Simulation summary

r2SCAN+rVV10 predicts that Ba11P10 (space group Immm) has a distance between nearest phosphorus atoms of 2.15 Å and a dNN(Ba–P) of 3.04 Å.
DFT (PBEsol) predicts that tetragonal perovskite SrRuO3 (space group I4/mcm) (+1% strain applied along the [001] axis) has a N(E) within ~0.2 eV of EF of 0.507 states/eV per atom, a DOS spin polarization near EF of -16.37 %, a max. atomic spin moment ms of 0.981 μB, a ΔE vs. the undeformed cell of 0.907 meV/atom and a longitudinal stress in uniaxial tension (+) or compression (−) of 2.406 GPa. Measurements on unstrained SrRuO3 (Pnma) find an ordered moment of 1.4 μB (for Ru, neutron powder diffraction).
r2SCAN+rVV10 gives orthorhombic antiperovskite Ba3SiO (absolute temperature 300 K) a phonon frequency at which cumulative κ_lat reaches 50% of the total of 39 1/cm and a phonon frequency at which cumulative κ_lat reaches 90% of the total of 142 1/cm.
PBEsol+DMFT predicts that Cs2CrBr6 (space group Fm-3m) (+2% strain applied along the [110] axis) has a largest paramagnetic-state d-shell local moment at long times of 3.129 μB and a maximum instantaneous local moment of a d shell of 3.368 μB.
hybrid DFT (HSE06) predicts that CoPdCu (space group Imm2) (remark: doubtful: it relaxed to a cell whose proportions differ from the given one's by over 8%) has a formation energy per atom of -0.21 eV per atom.
DFT (r2SCAN) predicts that Y2IrSi2 (space group C2/m) has a number of electrons in occupied 4d states per Y atom of 2.2, an Y 4d-band center vs. EF (occupied states) of -2.45 eV, a number of electrons in occupied 5d states per Ir atom of 8.1, an Ir 5d-band center vs. EF (occupied states) of -3.44 eV, a number of electrons in occupied 3p states per Si atom of 2.9 and a Si 3p-band center vs. EF (occupied states) of -3.34 eV.
DFT (r2SCAN) gives BaCaGe (space group Pnma) a mean Ba on-site force constant of 45 N/m, a mean Ca on-site force constant of 60 N/m and a mean Ge on-site force constant of 57 N/m.
DFT (r2SCAN) gives RuCoGa2 (space group P4/mmm) (in the unit cell of RuPtGa2) a N(E) within ~0.2 eV of EF of 0.447 states/eV per atom, a mean carrier speed at the Fermi energy of 4.473 10⁵ m/s, a DOS spin polarization near EF of -44.74 %, a max. atomic spin moment ms of 1.139 μB, a free-carrier plasma energy averaged over all directions of 4.684 eV and a basal-plane Drude plasma energy ħω_p of 4.503 eV.
PET-MAD-S 1.6 (machine-learned potential) gives 2H-SiC (-0.5% strain applied along the [11-20] axis) a cell volume per atom of 10.3 Å3/atom. Experimentally, unstrained SiC (P63mc) has a volume of 10.34 Å³/atom (diffraction).
r2SCAN+rVV10 gives GeTe (space group P3m1) a minimum optical phonon frequency ω_min at the Γ point (imaginary modes negative) of 165.6 1/cm.
r2SCAN+U predicts that Ca2Fe2O5 (space group Pnma) (at 600 K) has a lattice thermal conductivity along the a axis within a single 100 nm grain of 1.9 W m-1 K-1, an intragranular κ_lat along the b axis (grain size 100 nm) of 2.1 W m-1 K-1 and a κL ∥ c (within one 100 nm grain) of 2.0 W m-1 K-1.
DFT (r2SCAN) predicts that Na3AlF7 (space group P-1) has a calculated minimum direct band gap of 2.05 eV.
DFT (r2SCAN) predicts that Mg2Ag3Ge (space group P6_3/mmc) has a real part of the dielectric function at 633 nm of -13 and a dielectric loss factor ε″ at 633 nm wavelength of 27.
r2SCAN+U shifted to the HSE06 gap predicts that Ni2Ge3O8 (space group C2/m) has a refractive index in the long-wavelength limit of 1.91, an electronic contribution to the dielectric constant of 3.65, a real part of the complex refractive index at 589 nm of 1.94, a zero-frequency electronic birefringence Δn(0) of 0.036, a birefringence (λ = 589 nm) of 0.034 and a reciprocal dispersive power of 42.
B3LYP predicts that a neutral O vacancy (site 1 of 2) in Ac2ZnMnO6 (space group C2/m) (30-atom cell) (remark: doubtful: the moment doesn't fit the electron count, so bands are partly filled on this k-mesh) has a calculated maximum bandgap in the neighbourhood of the Fermi energy of 1.755 eV, a calculated occupied-unoccupied gap of 0.000 eV, a total spin magnetic moment of the cell of 10 μB and a max. atomic spin moment ms of 3.218 μB.
DFT (PBEsol) gives the Ba6Sr8Ni(0001) surface (space group R-3) (t_film = 13.9 Å) a N(E) within ~0.2 eV of EF of 1.240 states/eV per atom.
r2SCAN+rVV10 predicts that Fm-3m NdSe(100) on Pnma LaYO3(001) has a shortest interfacial contact distance of 2.28 Å and an interface dipole of -0.02 eV.
EAM (force field) gives Fe4Pd4Ni (space group I4/mmm) a bulk modulus K of 169 GPa.
DFT (r2SCAN) predicts that NiRh3Ga (space group Cmcm) has a Ni 3d PDOS at EF (states/eV/Ni atom) of 0.83, a Rh 4d PDOS at EF (states/eV/Rh atom) of 1.22, a Ga 4s PDOS at EF (states/eV/Ga atom) of 0.039 and a Ga 4p PDOS at EF (states/eV/Ga atom) of 0.14.
hybrid DFT (HSE06) predicts that YScF6 (space group Fm-3m) has a calculated electronic band gap of 9.38 eV.
HSE06+D3(BJ) gives MoS2 (space group P-6m2) a calculated Eg (direct) of 2.184 eV and a median optical transition energy of 4.735 eV.
DFT (r2SCAN) gives Pb5SnTe6 (space group C2/m) ((100) in-plane biaxial strain of +1.5%) a cell volume per atom of 35.0 Å3/atom.
DFT (r2SCAN) gives BaPtIn (space group P2_13) a wavelength of the reflectance dip of 660 nm and a dip reflectance of 38 %.
PET-OMat-S (machine-learned potential) predicts that Pt7Si (space group Fm-3m) has a minimum optical phonon frequency ω_min at the Γ point (imaginary modes negative) of -133.9 1/cm.